{"compound": "Bi(TeO3)F", "space_group": "Pca21, orthorhombic", "method": "r2SCAN", "energy above the hull (EAH) [meV per atom]": 0.0, "E_coh [eV atom⁻¹]": 3.84, "mass per unit volume [g/cm3]": 7.35, "ΔH_f (incl. SOC) [eV atom⁻¹]": -1.415}
{"compound": "cubic Laves phase SrPd2", "space_group": "Fd-3m", "method": "r2SCAN", "Drude plasma frequency [eV]": 2.76, "rms band velocity at the Fermi level [×10⁵ m/s]": 4.39, "λ × ρ_0 [×10⁻¹⁶ Ω m²]": 31.8}
{"compound": "Sn2WO7", "space_group": "P21/c, monoclinic", "method": "r2SCAN+rVV10", "mass per unit volume [g/cm3]": 7.51, "ΔE vs. competing phases [meV per atom]": 32, "E_coh [eV atom⁻¹]": 5.60}
{"compound": "Fe11Co5(112) surface", "space_group": "P4/mmm, tetragonal", "method": "r2SCAN", "surface formation energy [J/m2]": 2.86}
{"compound": "Pb2SeI2", "space_group": "R-3m", "method": "r2SCAN+rVV10", "incompressibility [GPa]": 22}
{"compound": "La2Zr2O7", "space_group": "C2/m, monoclinic", "method": "r2SCAN", "volume [Å³/atom]": 18.2, "observed": "La2Zr2O7 (Fd-3m): volume = 14.35 Å³/atom (diffraction)"}
{"compound": "B5N4Sb", "space_group": "I-4, tetragonal", "method": "PBEsol", "min. optical phonon freq. at Γ (imag. as negative) [cm^-1]": 296.6, "average ε_∞": 7.295, "lattice thermal conductivity at 300 K, averaged over x, y and z [W/(m·K)]": 19.71, "phonon thermal conductivity perpendicular to the c-axis at 300 K [W/(m·K)]": 18.14, "lattice thermal conductivity parallel to c (300 K) [W/(m·K)]": 22.86, "average lattice thermal conductivity of the isotopically pure crystal at 300 K [W/(m·K)]": 20.36}
{"compound": "Gd3GaO", "space_group": "Pm-3m, cubic", "method": "r2SCAN, harmonic", "lowest optical phonon frequency ω_opt(Γ) in r2SCAN (< 0 if imaginary) [cm^-1]": 86, "r2SCAN frequency of the highest-lying Γ phonon before the LO-TO correction [cm^-1]": 412, "softest cell-doubling zone-boundary phonon in r2SCAN (imaginary frequencies given as negative) [cm^-1]": 16, "softest unstable phonon frequency calculated with the r2SCAN functional (negative, or 0 if there is none) [cm^-1]": 0, "highest lattice vibrational frequency from the r2SCAN meta-GGA [cm^-1]": 412, "centre of gravity of the r²SCAN vibrational density of states [cm^-1]": 157}
{"compound": "NiZnSi", "space_group": "Pnma, orthorhombic", "method": "r2SCAN", "average Ni Bader charge [e]": -0.58, "average Zn Bader charge [e]": 0.39, "average Si Bader charge [e]": 0.19}
{"compound": "KMnF3(001) surface", "space_group": "P21/m, monoclinic", "system": "thickness t = 8.8 Å", "method": "r2SCAN", "remark": "not the ground state", "VBM depth below vacuum [eV]": 4.26}
{"compound": "AgIn5Se8", "space_group": "P-42m, tetragonal", "system": "at T = 600 K", "method": "r2SCAN+rVV10", "median speed of the phonons responsible for heat conduction along the easiest heat-flow direction [km s⁻¹]": 1.0, "median relaxation time of heat-carrying phonons along the highest-κ direction [ps]": 4.9}
{"compound": "TlCuCl2F", "space_group": "I4/mcm, tetragonal", "method": "HSE06", "max. abs. magnetic moment per Cu atom (within atomic spheres) [Bohr magnetons]": 0.74}
{"compound": "Mn2FeSn", "space_group": "F-43m, cubic", "method": "PBEsol+DMFT", "largest paramagnetic-state d-shell local moment at long times [Bohr magnetons]": 3.481, "largest instantaneous d-electron local moment [Bohr magnetons]": 3.649}
{"compound": "chalcopyrite MgGeSb2(110) surface", "system": "Sb-terminated, with MgGe beneath, from the bulk band edges", "method": "HSE06", "VBM depth below vacuum [eV]": 4.93}
{"compound": "LiAlSi2O6·H2O", "space_group": "P1", "method": "r2SCAN", "maximum TSM electromechanical coupling k² [%]": 2.5, "maximum e_31,f of a clamped film [C/m²]": 0.24, "maximum piezoelectric energy-harvesting figure of merit (FOM) [GPa]": 1.2}
{"compound": "Tl2CdSnTe4", "space_group": "I-42m", "system": "(110) surface, ending in half a plane of Tl over Te", "method": "r2SCAN+rVV10", "outward relaxation of surface Tl atoms relative to the slab center [Å]": -0.38}
{"compound": "Ir5Pt3", "space_group": "P4/mmm", "method": "MACE-MPA-0 (machine-learned potential)", "min. optical phonon freq. at Γ (imag. as negative) [cm^-1]": 49.54}
{"compound": "NbIn5Al", "space_group": "Pmm2", "method": "r2SCAN", "mass per unit volume [g/cm3]": 6.99, "E_coh [eV atom⁻¹]": 3.22, "DOS at the Fermi level [per eV per atom]": 0.46}
{"compound": "NiMn5O12", "space_group": "C2/m, monoclinic", "method": "r2SCAN+U+rVV10", "K/μ": 1.49, "longitudinal speed of sound [km s⁻¹]": 5.66, "shear-wave speed c_s [km s⁻¹]": 3.37, "average acoustic velocity [km s⁻¹]": 3.73, "Θ_D [K]": 510, "κ_min [W/(m·K)]": 1.5}
{"compound": "AuBe5-type ZrNi5(110) surface", "space_group": "F-43m, cubic", "system": "terminated by half a plane of Ni, with ZrNi3 beneath", "method": "r2SCAN", "vacuum work function [eV]": 4.20}
{"compound": "C15 MgCu2 (110)/CsCl-type PrHg (110) stack", "method": "r2SCAN+rVV10", "work per unit area to separate the interface into two free surfaces [J/m2]": 2.35, "smallest cross-interface atomic separation [Å]": 2.56, "contact potential difference (CPD) [eV]": 0.73}
{"compound": "BaTeO4", "space_group": "P21/c, monoclinic", "method": "r2SCAN", "elastic stiffness C46 [GPa]": 3.9}
{"compound": "Sr8LaZr7O24", "space_group": "P-1", "system": "(001) surface", "method": "r2SCAN", "surface formation energy [J/m2]": 1.01}
{"compound": "K2NaHgCl5", "space_group": "Cmc21, orthorhombic", "method": "r2SCAN+rVV10", "calculated smallest valence-to-conduction band separation at the same k-point [eV]": 2.99, "calculated E_g^SOC [eV]": 2.82}
{"compound": "CaLaPt8B2", "space_group": "P6/mmm", "method": "r2SCAN", "R(450 nm) [%]": 55, "R(550 nm) [%]": 57, "R(633 nm) [%]": 61, "R(650 nm) [%]": 61}
{"compound": "AlSn4Sb5", "space_group": "R3m, rhombohedral", "method": "r2SCAN+rVV10", "rate of change of the band gap with pressure [meV/GPa]": -307, "calculated volume deformation potential of the band gap a_V [eV]": 5.34, "calculated direct-gap volume deformation potential a_V [eV]": 1.20, "modulus of hydrostatic compression [GPa]": 17.4}
{"compound": "CoBi3(010) surface", "space_group": "P21/c, monoclinic", "system": "Bi-terminated, with 2 Bi beneath", "method": "r2SCAN+rVV10", "isotropic part of the surface stress tensor (positive for tension) [N/m]": 0.6}
{"compound": "VCr2Ru", "space_group": "F-43m, cubic", "method": "r2SCAN+SOC", "vanadium orbital moment m_orb for S ∥ a [Bohr magnetons]": -0.016, "ruthenium orbital moment m_orb for S ∥ a [Bohr magnetons]": 0.034}
{"compound": "antiperovskite Ca3BiN", "method": "HSE06 with spin-orbit coupling", "calculated E_gap [eV]": 0.63}
{"compound": "orthorhombic KCdF3", "space_group": "Pnma", "system": "holes", "method": "HSE06+SOC", "thermoelectric power at 600 K and a carrier density of 1e+18 cm⁻³ [μV/K]": 770, "thermoelectric power at 600 K and a carrier density of 1e+19 cm⁻³ [μV/K]": 571, "thermoelectric power at 600 K and a carrier density of 1e+20 cm⁻³ [μV/K]": 373, "thermoelectric power at 600 K and a carrier density of 1e+21 cm⁻³ [μV/K]": 174}
{"compound": "ZnNiMnO4", "space_group": "P4122, tetragonal", "method": "r2SCAN+U and HSE06", "maximum longitudinal piezoelectric modulus e [C/m²]": 0.00, "largest longitudinal piezoelectric charge coefficient [pC/N]": 0.0, "maximum shear piezoelectric charge constant [pC/N]": 0.1, "magnitude of the hydrostatic piezoelectric coefficient d_h [pC/N]": 0.0, "maximum longitudinal piezoelectric voltage coefficient g_33* [mV m/N]": 0.0, "largest squared thickness coupling factor [%]": 0.0}
{"compound": "LiGeTaO5", "space_group": "P21/c", "method": "r2SCAN", "K/μ": 2.01, "longitudinal speed of sound [km s⁻¹]": 5.85, "shear-wave speed c_s [km s⁻¹]": 3.20, "average acoustic velocity [km s⁻¹]": 3.57, "Θ_D [K]": 457, "κ_min [W/(m·K)]": 1.3}